Calculated properties

When the Be(0001) (P63/mmc)/CdO(100) (Fm-3m) interface is calculated with r2SCAN+rVV10 (remark: this method failed a lab check: work of separation), the work per unit area to separate the interface into two free surfaces is 1.73 J m-2.
We ran r2SCAN+U on FeZnF4 (Cmmm) (T = 300 K) and found that its median mean free path of heat-carrying phonons is 14 nm, its median speed of heat-carrying phonons is 2.7 km/s and its median τ of heat-carrying phonons is 4.5 ps.
When Ir5VNb4 (P4/mmm) is calculated with r²SCAN, the abs(m_spin) on V (SOC) is 0.79 μ_B.
We ran r²SCAN on Zn3PtLa2Ge4 (P-4m2) and found that its ρ is 8.14 g/cc.
When Ti2Na2Sb2O (I4/mmm) is calculated with revTPSS, the total magnetic moment per atom is 0.06 μ_B/atom.
When Bi2CeTl3Se6 (C2/m) is calculated with r2SCAN+rVV10 shifted to the HSE06 gap, the real part of the refractive index for E ∥ b at 589 nm is 3.44, the refractive index n for 589 nm light polarised nearly normal to the b–c plane is 3.45 and the 589 nm refractive index for polarization 4° off the c-axis is 3.50.
When AlCu2Sr (R-3m) is calculated with HSE06, the formation enthalpy is -0.24 eV/atom.
We ran HSE06 on Bi2Sn2Sr (P21/m) and found that its calculated Eg (with SOC) is 0.00 eV.
When ordered AlP0.8As0.2 (R-3m) is calculated with r²SCAN, the ρ is 3.360 g/cc, the average distance from each atom to its closest neighbor is 2.519 angstrom, the lattice constant a is 3.589 angstrom, the c lattice constant is 44.37 angstrom and the Al-site bond length averaged over the 6 nearest neighbours is 2.547 angstrom.
We ran r2SCAN+U+rVV10 on α-VO(SO4) (P4/n) and found that its principal component of the electric field gradient at the vanadium site is 5.07 ×10²¹ V/m², its EFG asymmetry parameter η at the V site is 0.00, its unsigned quadrupole coupling constant (QCC) of V is 6.38 MHz, its highest zero-field quadrupole resonance frequency of the V nuclei is 1.37 MHz, its principal component of the electric field gradient at the sulfur site is 2.02 ×10²¹ V/m² and its EFG asymmetry parameter η at the S site is 0.00.
We ran HSE06 on C18H13BrSe (P-1) and found that its calculated Eg (direct) is 3.28 eV and its calculated Eg (with SOC) is 3.28 eV.
When Fe2HgKI8 (P-1) is calculated with r2SCAN+U+rVV10, the abs(m_spin) on Fe (SOC) is 3.63 μ_B.
We ran r²SCAN on CuNi4Pt5 (110) (P4/mmm) (3.8 Å thick film) and found that its γ_surf is 2.23 J m-2.
We ran r²SCAN on CrGa3 (P42/mnm) and found that its in-plane (ab) hole effective mass is 0.60 m0 and its effective mass of holes in the c direction is 1.2 m0.
We ran r2SCAN with HSE06 band edges on C on Sb's site in La3Cu3Sb4 (I-43d) (in the growth that favours it most) and found that its formation energy in the +1 charge state with the Fermi level at the valence band maximum is 4.57 eV, its formation energy in the 0 charge state with the Fermi level at the valence band maximum is 4.33 eV and its formation energy in the -1 charge state with the Fermi level at the valence band maximum is 4.38 eV.
When SrTeS3 (Pna21) is calculated with r2SCAN+rVV10, the density of states effective mass for electrons is 0.82 m0, the effective density of states in the conduction band at 300 K is 1.9e+19 cm^-3, the energy separation between the two lowest conduction bands is 0.04 eV, the mh* is 0.51 m0, the valence-band density-of-states effective mass is 0.47 m0 and the effective density of states in the valence band at 300 K is 8.1e+18 cm^-3.
When zincblende cadmium sulfide (F-43m) is calculated with r²SCAN, the bulk modulus B0 is 60 GPa. Experiment gives CdS (P63mc) a bulk modulus of 61.5 GPa.
We ran r2SCAN+SOC on ordered HgSe0.25Te0.75 (Pm) (remark: doubtful: so small a gap may close between the k-points) and found that its calculated bandgap energy is 0.02 eV.
We ran r²SCAN on pentavanadium trisilicide (P63/mcm) (remark: without LO-TO splitting) and found that its highest-frequency Γ mode without LO–TO splitting is 489 cm^-1.
We ran CHGNet 0.3.0 (machine-learned potential) on ordered Zr0.5Ti0.5Ta6W (Fm-3) (under uniaxial strain of +1% in the [110] direction) and found that its volume is 18.5 Å3/atom.
When Ge2CuS3 (P-3m1) is calculated with r²SCAN, the volume is 17.2 Å3/atom.
We ran r²SCAN on Sc3B (P-6m2) (remark: the magnetic order is undecided) and found that its maximum atomic magnetic moment μ_max is 0.46 μ_B, its saturation magnetic polarisation Js is 0.24 T, its magnitude of the spin polarization at the Fermi level is 11 % and its lowest energy among non-FM spin configurations, referenced to FM is 0.0 meV per magnetic atom.
We ran r2SCAN+U on NbCrRa2O6 (Fm-3m) and found that its spacing between the uppermost valence band and the next one of like spin is 0.22 eV.
When C16H10Fe2N2O5S (P-1) is calculated with r2SCAN+rVV10, the volume is 11.4 Å3/atom.
We ran dielectric-dependent PBE0 on amorphous Be0.5Si0.5O1.09N0.27 on monolayer MoS2 (remark: a learned potential made the glass; this method failed its lab check) and found that its calculated Eg,ins is 7.397 eV.
When GaRhSr (P4/nmm) ((001) plane strained biaxially by +0.75%) is calculated with r2SCAN+SOC, the volume is 24.1 Å3/atom.
We ran HSE06 + SOC on electrons in the conduction band of TiCuAgTe3 (C2/m) and found that its Seebeck coefficient (1e+18 cm⁻³ doping, 300 K) is -569 μV/K, its Seebeck coefficient (1e+19 cm⁻³ doping, 300 K) is -371 μV/K, its Seebeck coefficient (1e+20 cm⁻³ doping, 300 K) is -175 μV/K and its Seebeck coefficient (1e+21 cm⁻³ doping, 300 K) is -18 μV/K.
We ran r²SCAN on ZnCuF4 (I-4) and found that its me* in the ab plane is 42 m0.
When mobile holes (h⁺) in Sr2Sb2O2Te3 (C2/m) is calculated with r2SCAN + SOC (remark: The undoped crystal's own electrons and holes change the coefficient by 10 μV/K or more up to 10¹⁹ per cm³ at 600 K and up to 10¹⁹ at 900 K, and the second set's often at heavier doping and lower temperature too. Those values hang on the gap, and on giving electrons and holes the same relaxation time. r2SCAN usually makes a gap too narrow. HSE06 gives these bands a gap of 0.53 eV), the (S²σ/τ)_max at T = 300 K subject to abs(S) ≥ 100 μV/K is 4.9 ×10¹⁰ W/(m K² s).
When AlLaSr (Pnma) is calculated with r²SCAN, the calculated bandgap energy is 0.00 eV.
We ran r²SCAN on yttrium orthosilicate (P21/c) (remark: without LO-TO splitting) and found that its highest-frequency Γ mode without LO–TO splitting is 1044 cm^-1. When Y2SiO5 (C2/c) is measured, the highest zone-centre phonon is 970.5 cm⁻¹ (infrared generalized ellipsometry).
We ran r²SCAN on Pd5Y3 (P-62m) and found that its maximum ρλ over the transport axes is 24.9 ×10⁻¹⁶ Ω m².